{"compound": "C₈H₁₃NO₃", "space_group": "P1̄", "method": "r2SCAN+rVV10", "energy above hull [meV/atom]": 205, "cohesive energy [eV/atom]": 4.51, "density [g/cm³]": 1.41}
{"compound": "Ag₂AuF₆", "space_group": "P2₁/c", "method": "r²SCAN", "states at the Fermi level per eV per atom of its element (Ag 4d)": 0.40, "states at the Fermi level per eV per atom of its element (Au 5d)": 0.047, "states at the Fermi level per eV per atom of its element (F 2p)": 0.075}
{"compound": "AgCd₂GaS₄", "space_group": "I4̄2m", "system": "In dopant on a Cd site", "method": "r2SCAN with HSE06 band edges", "transition level above valence band (+1/0) [eV]": 2.07, "transition level below conduction band (+1/0) [eV]": 0.03}
{"compound": "SrMn₃As₃", "space_group": "P6₃/m", "method": "r²SCAN", "nearest neighbours (Mn–As) [Å]": 2.48, "nearest neighbours (Sr–As) [Å]": 3.31}
{"compound": "La₂GaSi", "space_group": "P2₁/m", "method": "r²SCAN", "elastic constant (C11) [GPa]": 113, "elastic constant (C12) [GPa]": 27.0, "elastic constant (C13) [GPa]": 42.7, "elastic constant (C22) [GPa]": 118, "elastic constant (C23) [GPa]": 31.4, "elastic constant (C33) [GPa]": 107}
{"compound": "NiSBr", "space_group": "Pmmn", "method": "r2SCAN+rVV10", "mean Bader basin volume (Ni) [Å³]": 9.6, "mean Bader basin volume (S) [Å³]": 20.0, "mean Bader basin volume (Br) [Å³]": 30.0}
{"compound": "C₅H₆N₄", "space_group": "P1̄", "method": "r2SCAN+rVV10", "energy of formation [eV/atom]": -0.04}
{"compound": "Ca3Ag8Au", "space_group": "R3m", "method": "r²SCAN", "plasma frequency [eV]": 4.22, "rms Fermi velocity [×10⁵ m/s]": 5.78, "resistivity times mean free path [×10⁻¹⁶ Ω m²]": 17.6, "lowest plasma frequency [eV]": 3.98, "highest plasma frequency [eV]": 4.66, "resistivity times mean free path along best axis [×10⁻¹⁶ Ω m²]": 15.7}
{"compound": "tantalum(110) [Im3̄m]/NaScO₂(101̄4) [R3̄m]", "method": "r2SCAN+rVV10", "shortest distance across [Å]": 2.08, "interface dipole [eV]": 2.97}
{"compound": "Cs₃OCl", "space_group": "Pnma", "system": "electron carriers", "method": "r2SCAN + SOC", "highest power factor over relaxation time (300 K) [×10¹⁰ W/(m K² s)]": 2.8, "highest power factor over relaxation time (600 K) [×10¹⁰ W/(m K² s)]": 9.1, "highest power factor over relaxation time (900 K) [×10¹⁰ W/(m K² s)]": 18}
{"compound": "Cr₃Rh₄", "space_group": "I4/mmm", "system": "+3% biaxial strain in the (001) plane", "method": "r²SCAN", "volume [Å³/atom]": 13.2}
{"compound": "Sc2In2P3F3", "space_group": "C2", "method": "LAK", "theoretical band gap [eV]": 0.93}
{"compound": "amorphous Ti₀.₆₅Zr₀.₂₇Si₀.₀₈O₂", "method": "r2SCAN+rVV10", "remark": "a learned potential made the glass; this method failed its lab check; its conductivities tend to be low", "Allen-Feldman thermal conductivity (100 K) [W/(m K)]": 0.506, "Allen-Feldman thermal conductivity (150 K) [W/(m K)]": 0.745, "Allen-Feldman thermal conductivity (200 K) [W/(m K)]": 0.920, "Allen-Feldman thermal conductivity (250 K) [W/(m K)]": 1.04, "Allen-Feldman thermal conductivity (400 K) [W/(m K)]": 1.24, "Allen-Feldman thermal conductivity (500 K) [W/(m K)]": 1.31}
{"compound": "CaBiIn2O6", "space_group": "R3", "method": "r²SCAN", "quadrupole coupling size (Bi) [MHz]": 33.6, "highest NQR line (Bi) [MHz]": 5.59}
{"compound": "Ba₂SrIr", "space_group": "Cmmm", "method": "r2SCAN+rVV10", "energy above hull [meV/atom]": 71, "cohesive energy [eV/atom]": 3.62, "density [g/cm³]": 4.92, "formation energy with spin-orbit coupling [eV/atom]": -0.091}
{"compound": "KFeF₄", "space_group": "Pnma", "method": "r2SCAN+U", "volume [Å³/atom]": 15.1, "lab value": "KFeF4 (Pmn21): volume = 15.11 Å³/atom (diffraction)"}
{"compound": "ordered LaPtSb₀.₅P₀.₅", "space_group": "P3m1", "method": "r²SCAN", "unscreened plasma energy of free electrons [eV]": 2.39, "least unscreened plasma energy over polarisations [eV]": 1.19, "lowest plasmon [eV]": 13.43, "sunlight absorbed by an opaque piece [%]": 55, "daylight through a 10 nm film [%]": 34, "width of hyperbolic range [eV]": 0.00}
{"compound": "CdIr₂F₁₂", "space_group": "C2/c", "method": "r²SCAN", "net moment [μB/atom]": 0.00}
{"compound": "Fe₅Sn", "space_group": "Cmmm", "system": "Sn-119 Mossbauer data", "method": "r²SCAN", "isomer shift against CaSnO3 or SnO2 (Sn) [mm/s]": 1.38, "quadrupole splitting (Sn) [mm/s]": 0.08, "field gradient Vzz (Sn) [×10²¹ V/m²]": -0.85, "field gradient's asymmetry (Sn)": 0.88}
{"compound": "BaMn₂P₂", "space_group": "I4/mmm", "method": "HSE06", "electronic permittivity": 9.82, "refractive index": 3.13, "birefringence": 0.196, "reflectance below the gap": 0.266, "electronic polarisability [Å³ per formula unit]": 19.0}
{"compound": "La₂Co₃IrP₄", "space_group": "P4̄m2", "method": "r²SCAN", "field gradient Vzz (La) [×10²¹ V/m²]": -2.23, "field gradient's asymmetry (La)": 0.99, "quadrupole coupling size (La) [MHz]": 11.1, "highest NQR line (La) [MHz]": 2.13}
{"compound": "SrMg3SnN4", "space_group": "I41/a", "method": "r²SCAN", "distance to the next valence band [eV]": 0.00}
{"compound": "Sr₆Sc₂Al₄O₁₅", "space_group": "C2", "system": "vacant Sr site, site 4c at 0.16 0.55 0.97, in the growth that favours it most", "method": "r2SCAN with HSE06 band edges", "formation energy with Fermi level at valence band top (charge +2) [eV]": 3.17, "formation energy with Fermi level at valence band top (charge +1) [eV]": 4.23, "formation energy with Fermi level at valence band top (charge 0) [eV]": 4.24, "formation energy with Fermi level at valence band top (charge -1) [eV]": 5.54, "formation energy with Fermi level at valence band top (charge -2) [eV]": 6.46}
{"compound": "amorphous S₅₀Te₃₇Sb₈Ge₅", "method": "r2SCAN+rVV10", "remark": "a learned potential made the glass; its conductivities tend to be high", "Cahill-Pohl minimum thermal conductivity at 300 K [W/(m K)]": 0.27, "Cahill-Pohl minimum thermal conductivity at high temperature [W/(m K)]": 0.28, "longitudinal speed of sound [km/s]": 2.34, "transverse speed of sound [km/s]": 1.26}
{"compound": "Ta2C on AlN(0001)", "method": "r²SCAN", "interface energy [J/m²]": 1.83}
{"compound": "EuGe2-type SrGe₂", "method": "vdW-DF2", "volume [Å³/atom]": 28.3, "lab value": "volume = 25.11 Å³/atom (diffraction)"}
{"compound": "Sn₂(OH)₂Cl₆·5H₂O", "space_group": "C2/c", "method": "r2SCAN+rVV10 shifted to the HSE06 gap", "refractive index at 589 nm (at 45° from a)": 1.66, "refractive index at 589 nm (along b)": 1.68, "refractive index at 589 nm (at 41° from c)": 1.70}
{"compound": "ordered SiZr₀.₅Ti₀.₅O₄", "space_group": "Cmm2", "method": "HSE06", "theoretical smallest direct gap [eV]": 3.652}
{"compound": "Mn₃TeO₆", "space_group": "R3̄", "method": "r²SCAN", "shear modulus [GPa]": 49, "Young's modulus [GPa]": 130}
{"compound": "PmPd₇H₂", "space_group": "Fm3̄m", "method": "r²SCAN", "energy of formation [eV/atom]": -0.39}
{"compound": "Cs₃As₂S₄", "space_group": "C2/c", "method": "r2SCAN+rVV10", "mean Bader basin volume (Cs) [Å³]": 38.0, "mean Bader basin volume (As) [Å³]": 23.5, "mean Bader basin volume (S) [Å³]": 35.9}
{"compound": "BaSrLaNbO₆", "space_group": "P222", "method": "r2SCAN + SOC", "valence spin splitting [meV]": 2, "conduction spin splitting [meV]": 0.00}